When monoclinic Y₆SnAs₂S₃ in C2/m is calculated with r2SCAN, the partial DOS of Y 4d states at EF per eV and Y atom is 0.47, the partial DOS of Sn 5s states at EF per eV and Sn atom is 0.003, the partial DOS of Sn 5p states at EF per eV and Sn atom is 0.34, the partial DOS of As 4s states at EF per eV and As atom is 0.003, the partial DOS of As 4p states at EF per eV and As atom is 0.074 and the partial DOS of S 3p states at EF per eV and S atom is 0.064. When vanadium aluminum carbide MAX phase is calculated with r²SCAN+D4, the longitudinal sound speed is 8.71 km s⁻¹, the transverse sound velocity vt is 5.32 km s⁻¹ and the Debye temp. is 769 K. As measured, V2AlC (P63/mmc) has a longitudinal speed of sound of 7.989 km/s (polycrystal, ultrasonic speeds of sound), a transverse speed of sound of 4913 m/s (211 MAX phase) and a Debye temperature of 681 K (211 MAX phase, calorimetric). When orthorhombic Ir₂SnGe in Pmmn is calculated with r2SCAN, the EFG tensor eigenvalue Vzz for Sn is 8.62 ×10²¹ V/m², the asymmetry parameter η of the Sn EFG tensor is 0.97, the EFG tensor eigenvalue Vzz for Ge is 5.78 ×10²¹ V/m², the asymmetry parameter η of the Ge EFG tensor is 0.48, the magnitude of the Ge quadrupole coupling constant is 27.4 MHz and the highest nuclear quadrupole resonance frequency of germanium is 4.48 MHz. When orthorhombic Mo₅Cr₃ in Cmmm is calculated with r2SCAN, the minimum molybdenum–chromium bond distance d_min is 2.61 Å and the Mo–Mo nearest-neighbor distance is 2.65 Å.